Simulation summary

* monoclinic LiCr2F6 in C2/c, no. 15: r2SCAN+U largest atomic moment 3.16 μB, magnetisation 0.82 T, lead of parallel spins over the best other order 2 meV per magnetic atom
* ThPa3Co4Sn4 in P-43m: r²SCAN volume 22 Å³/atom
* tavorite-type NaFe(SO4)F: the removal of an element (r2SCAN, with a rival that only a learned potential relaxed), in part estimated by learned potentials energy above rivals with all the Na removed -8 meV per atom, energy above rivals once emptied of Na -8 meV per atom
* trigonal ScInAlN3 in P3m1, no. 156, uniaxial strain ∥ [0001]: +3%, transverse dimensions constant: LDA calculated band gap 1.4 eV
* hexagonal TiV2CN2 in P-6m2, no. 187: GGA-PBE net moment 0.2 μB/atom
* orthorhombic MgTe2 in Pnnm, no. 58: r²SCAN density 5.07 g/cm³, energy above competing phases 40 meV/atom, cohesive energy 2.76 eV/atom
* orthorhombic LiAgFe2Te4 in P222, no. 16: r2SCAN+rVV10 largest atomic moment 3.33 μB, magnetisation 0.00 T, lead of parallel spins over the best other order -258.3 meV per magnetic atom
* fcc Cu, (001) in-plane biaxial strain of -1.6%: rVV10 density of states within about 0.2 eV of the Fermi level 0.304 states/eV per atom, mean Fermi velocity 10.93 10⁵ m/s, Drude plasma energy (mean over directions) 8.916 eV, Drude plasma energy (in the basal plane) 8.900 eV, Drude plasma energy (along c) 8.948 eV, resistivity times mean free path, ρλ (mean over directions) 6.778 10⁻¹⁶ Ω m²; vs measured: unstrained Cu (Fm-3m): plasma energy = 9 eV (approximate, Drude plasma energy), plasma energy = 8.9 eV, plasma energy = 9.3 eV (bulk, Drude parameter)
* orthorhombic EuTc5H4 in Cmmm, no. 65: r²SCAN largest atomic moment 6.50 μB, magnetisation 0.60 T, size of the spin polarisation at Fermi level 15 %, lead of parallel spins over the best other order 12 meV per magnetic atom
* cubic Sc4Ir7Si6 in Im-3m, no. 229: r²SCAN density 10.89 g/cm³, cohesive energy 6.66 eV/atom, states at Fermi level 0.37 per eV per atom
* tetragonal EuCu4P3 in P4/mmm, no. 123: r²SCAN bulk modulus 111 GPa
* KHg2 in P6/mmm: r²SCAN energy of formation -0.3 eV/atom; vs measured: KHg2 (orthorhombic, Imma): formation enthalpy = -18.5 kcal/mol (298 K)
* orthorhombic CsYHgTe3 in Cmcm, no. 63: HSE calculated least direct gap 1.74 eV
* wurtzite InN in P6_3mc, no. 186, (0001) in-plane biaxial strain of +3%: GGA-PBE volume 17 Å³/atom; vs measured: unstrained InN (P63mc): volume = 15.39 Å³/atom (diffraction)
* tetragonal BeZnO2 in I-42d, no. 122, Al(Zn) center, 1 out of 8: RPBE (remark: doubtful: it includes the strain energy of another functional's geometry) substitution energy -1.2 eV
* Zr5Ga4 in P63/mcm: r²SCAN density 6.99 g/cm³, energy above competing phases 51 meV/atom, cohesive energy 5.04 eV/atom, states at Fermi level 0.95 per eV per atom
* LiAlSi in F-43m, at 7.5 GPa: GGA-PBEsol volume 16 Å³/atom; vs measured: LiAlSi (F-43m) at ambient pressure: volume = 17.38 Å³/atom (diffraction)
* cubic La2Ti2O7 in Fd-3m, no. 227, same cell size and shape as La2Zr2O7: GGA-PBEsol mean distance to the nearest neighbour 2.121 Å, mean distance from the Ti site to its 6 nearest neighbours 2.046 Å
* orthorhombic TaTiAl6 in Cmmm, no. 65: GGA-PBEsol mean distance from Ta to its 12 nearest neighbours 2.813 Å
* orthorhombic TlPSe2S in Immm, no. 71: r2SCAN+rVV10 (remark: without LO-TO splitting) top optical phonon 514 cm-1
* ZrTiN2 in P2/m: MACE-MPA-0 (machine-learned potential) volume 11 Å³/atom
* L10 AgPd in P4/mmm, no. 123: EAM (force field) energy of mixing from Ag and Pd in the Fm-3m structure 76.51 meV/atom
* tetragonal Li2ThRe2O7 in I4/mmm, no. 139: r²SCAN largest atomic moment 1.14 μB, magnetisation 0.00 T, lead of parallel spins over the best other order -134 meV per magnetic atom
* tetragonal Cu4TiS4(001) slab in I-42m, no. 121: r2SCAN+rVV10 surface semilocal ionisation energy 6.23 eV, surface semilocal electron affinity 4.64 eV
* cubic Laves phase LuCo2: r²SCAN volume 15 Å³/atom; vs measured: volume = 15.06 Å³/atom (diffraction)
* CrI2 in Cmc21, sheet, 4 layers: LDA (remark: doubtful) cleavage energy 0.2 J/m2
* CsCuCdTe2 in I-4m2: HSE calculated band gap 2.1 eV
* CaNi2P2 in I4/mmm, on the lattice of YNi2P2: AM05 density of states within about 0.2 eV of the Fermi level 0.426 states/eV per atom
* cubic ScTi3Fe8Si4 in Pm-3m, no. 221: r²SCAN (remark: the magnetic order is undecided) net moment 0.0 μB/atom
* cubic Ni3CuN in Pm-3m, no. 221: r²SCAN volume 10 Å³/atom
* triclinic In2PO5 in P-1, no. 2, (001) in-plane biaxial strain of -1.5%: GGA-PBEsol lattice constant a 5.177 Å, lattice constant b 6.278 Å, lattice constant c 6.862 Å, density 5.743 g/cm³, mean distance to the nearest neighbour 1.766 Å, shortest distance from O to its first shell of neighbours 1.533 Å; vs measured: In2PO5 (P-1): a = 5.22, b = 6.322, c = 6.789 Å (crystal structure determination, on the paper's own axes)
* monoclinic Th2Si(P2O7)3 in P2_1/m, no. 11: PBE0 calculated least direct gap 7.96 eV, density 3.61 g/cm³